Calculated properties

Ba3B2Ti3O12 (P-62m) | DSH | theoretical band gap E_g 5.09 eV
rock-salt PbSe (Fm-3m) | r²SCAN+rVV10 | cell volume per atom 28.9 Å³ per atom [experiment: volume 28.67 Å³/atom (298 K, diffraction)]